Laboratory data

Task: give the experimental result for NdCuMo2O8 (Pbca, 96 atoms per cell, diffraction).
Answer: unit cell volume 1500 Å³